With r2SCAN+rVV10, we obtain for NaSrInI4 (Imma) an average volume per atom of 41.4 Å³ per atom.
With r2SCAN+rVV10, we obtain for tin monosulfide (SnS) (Cmc21) an average volume per atom of 24.7 Å³ per atom. In experiments on SnS (Pnma), the volume is 24.19 Å³/atom (diffraction).
With r2SCAN, we obtain for FeRuRh6 (P4/mmm) an average volume per atom of 13.6 Å³ per atom.
Calculations on cubic titanium disulfide (Fd-3m) (biaxial ε_∥ = -1.5%, (110) plane) with GFN1-xTB (tight binding) yield an average volume per atom of 18.4 Å³ per atom. In the lab, unstrained TiS2 (C2/m) shows a volume of 39.12 Å³/atom (diffraction).
With r2SCAN, we obtain for Lu8Si4O19 (P1) an average volume per atom of 13.2 Å³ per atom.
With r2SCAN, we obtain for CdZr2Mo (P4/mmm) an average volume per atom of 20.3 Å³ per atom.
Calculations on Lu2NiAg (Fm-3m) with r2SCAN yield an average volume per atom of 20.0 Å³ per atom.
With HSE06, we obtain for K3NbO4 (I-42m) an average volume per atom of 21.8 Å³ per atom.
Calculations on Y2Pd9In (P4/mmm) with r2SCAN yield an average volume per atom of 16.8 Å³ per atom.
With r2SCAN+U, we obtain for SrCa2VF8 (P2/m) an average volume per atom of 13.7 Å³ per atom.
Calculations on HfNb2TaN4 (P3m1) with r2SCAN yield an average volume per atom of 10.8 Å³ per atom.
With r2SCAN, we obtain for NbW4TiC6 (P-6m2) an average volume per atom of 10.6 Å³ per atom.
With LDA, we obtain for YAuZnAl2 (I4mm) an average volume per atom of 18.2 Å³ per atom.
With r2SCAN+rVV10, we obtain for ordered K0.5Na0.5InBr4 (I-4m2) an average volume per atom of 37.3 Å³ per atom.
With r2SCAN, we obtain for BaSi7P10 (P1) an average volume per atom of 20.6 Å³ per atom.
With r2SCAN+rVV10, we obtain for PbB2Br8 (C2/c) an average volume per atom of 29.1 Å³ per atom.